* TiMoZrS$_{3}$Se$_{3}$ (No. 146): r2SCAN+D3(BJ) volume 21 A^3/atom
* Cs$_{2}$Ni(NO$_{3}$)$_{4}$ (No. 2): r2SCAN+U (remark: without LO-TO splitting) highest phonon wavenumber at q = 0 (without LO–TO splitting) 1544 1/cm
* silica (SiO$_{2}$) (No. 155), at 20 GPa: SevenNet-0 (machine-learned potential) volume 12 A^3/atom; vs experiment: SiO2 (P3121) at ambient pressure: volume 12.56 Å³/atom (diffraction)
* intermetallic LuTi$_{2}$Ga$_{4}$ (No. 139), uniaxial [001] strain of +1.2%: PBEsol (remark: without LO-TO splitting) highest phonon wavenumber at q = 0 (without LO–TO splitting) 299 1/cm
* yttrium ruthenium tin silicide (Y$_{2}$RuSnSi) (No. 12): r2SCAN electric field gradient V$_{zz}$ at Ru 3.81 ×10²¹ V/m², EFG asymmetry parameter η at the Ru site 0.49, absolute value of eQV_zz/h at the ruthenium nucleus 42.3 MHz, highest nuclear quadrupole resonance frequency of ruthenium 12.2 MHz, electric field gradient V$_{zz}$ at Sn 14.7 ×10²¹ V/m², EFG asymmetry parameter η at the Sn site 0.15
* Tl$_{3}$BS$_{3}$ (No. 11), boron vacancy (VB): r2SCAN with HSE06 band edges E(−1/+1) - E$_{VBM}$ 0.78 eV, E$_{CBM}$ - E(−1/+1) 0.98 eV, E(−3/−1) - E$_{VBM}$ 1.08 eV, E$_{CBM}$ - E(−3/−1) 0.67 eV
* KMgAs (P4/nmm), temperature: 300: Boltzmann equation in PET-MAD, on a structure that the potential relaxed and DFT didn't mean LTC at room temperature (phonon Boltzmann equation, machine-learned force field) 4.33 W m⁻¹ K⁻¹, MLIP-BTE lattice thermal conductivity κ$_{L}$ in the best-conducting direction at room temperature 5.60 W m⁻¹ K⁻¹, LTC in the most thermally resistive direction at room temperature from the phonon Boltzmann equation with MLIP force constants 1.81 W m⁻¹ K⁻¹, ratio of κ$_{L}$ along the most conductive direction to that along the least conductive at room temperature (Boltzmann transport, ML interatomic potential) 3.09, mean phonon thermal conductivity κ$_{ph}$ at room temperature for isotopically pure material (Boltzmann transport, machine-learned force field) 4.40 W m⁻¹ K⁻¹, avg. phonon linewidth/frequency (300 K, BTE, ML potential) 1.50 %
* KNa$_{2}$TlBrCl$_{3}$ (No. 6), biaxially strained by +1.5% in the (001) plane: PBEsol (remark: without LO-TO splitting) highest phonon wavenumber at q = 0 (without LO–TO splitting) 166 1/cm
* barium calcium silicide (BaCaSi) (No. 62), temperature: 600 K: r2SCAN phononic part of the thermal conductivity 1.0 W m⁻¹ K⁻¹, lattice thermal conductivity without isotope scattering 1.0 W m⁻¹ K⁻¹, lattice contribution to the thermal conductivity with 100 nm grains 0.81 W m⁻¹ K⁻¹, thermal diffusivity due to phonons 0.81 mm²/s, volumetric heat capacity at constant volume 1.24 MJ/(m³ K), mode-heat-capacity-weighted average anharmonic linewidth as a percentage of frequency 4.4
* rhodium zinc germanide (Rh$_{2}$Zn$_{2}$Ge) (No. 127): r2SCAN d$_{NN}$(Rh–Ge) 2.36 Å, first-neighbor distance r(Zn–Zn) 2.60 Å
* strontium niobium oxynitride (SrNbO$_{2}$N) (No. 46): r2SCAN+SOC valence-band spin splitting 10 meV, spin splitting of the conduction band 0.00 meV
* C12H10BrNO (P-1): r2SCAN+rVV10 shifted to the HSE06 gap refractive index in the long-wavelength limit 1.82, ε$_{∞}$ 3.30, refractive index at a wavelength of 589 nm 1.89, long-wavelength birefringence 0.463, optical anisotropy Δn (589 nm) 0.566, Abbe number 15
* Sc2MgRu (P4/mmm): r2SCAN Drude plasma energy ħΩ_p 3.50 eV, rms electron group velocity at E$_{F}$ 4.92 ×10⁵ m/s, figure of merit ρ$_{0λ}$ 20.4 ×10⁻¹⁶ Ω m², smallest intraband plasma frequency 2.89 eV, max. plasma freq. 4.49 eV, electrical resistivity times electron mean free path (ρ·λ) for transport along the best axis 13.0 ×10⁻¹⁶ Ω m²
* PdNb2Te6 (C2/m), -4.5% uniaxial strain along [010], other dimensions held: rVV10 DOS near E$_{F}$ (about ±0.2 eV) 0.262 states/eV per atom, strain energy E$_{s}$ 17.11 meV/atom, uniaxial tensile stress (negative in compression) -4.684 GPa
* AgBiSBr2 (Cmcm): r2SCAN+rVV10 m*$_{h}$,b 0.58 m₀, c-axis hole mass m$_{h}$,c 0.65 m₀, m*$_{h}$,a 2.6 m₀
* CoNbTe5 (Cmcm): r2SCAN+rVV10 Drude plasma energy ħΩ_p 2.84 eV, rms electron group velocity at E$_{F}$ 4.35 ×10⁵ m/s, figure of merit ρ$_{0λ}$ 27.6 ×10⁻¹⁶ Ω m², smallest intraband plasma frequency 1.94 eV, max. plasma freq. 3.92 eV, electrical resistivity times electron mean free path (ρ·λ) for transport along the best axis 15.5 ×10⁻¹⁶ Ω m²
* C$_{6}$H$_{7}$BrN$_{2}$O$_{3}$Pb (No. 14): r2SCAN+rVV10 volume 12 A^3/atom; vs experiment: volume 12.17 Å³/atom (296 K, diffraction)
* Zr$_{2}$SiGeO$_{8}$ (No. 119): r2SCAN frequency of the lowest Γ-point optical mode (negative values denote imaginary frequencies) 122.6 1/cm
* Cd5SSeTe3 (R3m), -0.8% uniaxial strain along [0001]: HSE06 calculated minimum direct band gap 1.018 eV, strain energy E$_{s}$ 0.370 meV/atom, uniaxial tensile stress (negative in compression) -0.460 GPa
* rock-salt CaO (Fm-3m), -2.4% biaxial strain in the (110) plane: HSE12 calculated minimum direct band gap 6.122 eV, hole conductivity effective mass (directional harmonic mean) 0.843 m₀, strain energy E$_{s}$ 13.13 meV/atom, mean in-plane stress σ$_{∥}$ (positive = tensile) -6.579 GPa; vs experiment: unstrained CaO (NaCl structure, Fm-3m): smallest direct gap 6.88 eV (2 K, at X)
* barium manganese lead germanide (BaMn$_{2}$PbGe) (No. 63): MACE-MPA-0 (machine-learned potential) (remark: not the ground state) volume 25 A^3/atom
* CaB$_{2}$S$_{3}$O$_{13}$ (No. 11), n-type carriers: HSE06+SOC Seebeck coefficient at room temperature and a carrier concentration of 1e+18 cm⁻³ -423 μV/K, Seebeck coefficient at room temperature and a carrier concentration of 1e+19 cm⁻³ -232 μV/K, Seebeck coefficient at room temperature and a carrier concentration of 1e+20 cm⁻³ -87 μV/K
* Nb$_{2}$Ti$_{2}$CN$_{2}$ (No. 44): r2SCAN+SOC formation energy -1.2 eV per atom
* intermetallic Y$_{4}$Cu$_{3}$Zn (No. 47): r2SCAN electric field gradient V$_{zz}$ at Zn 0.28 ×10²¹ V/m², EFG asymmetry parameter η at the Zn site 0.00, absolute value of eQV_zz/h at the zinc nucleus 0.817 MHz, highest nuclear quadrupole resonance frequency of zinc 0.245 MHz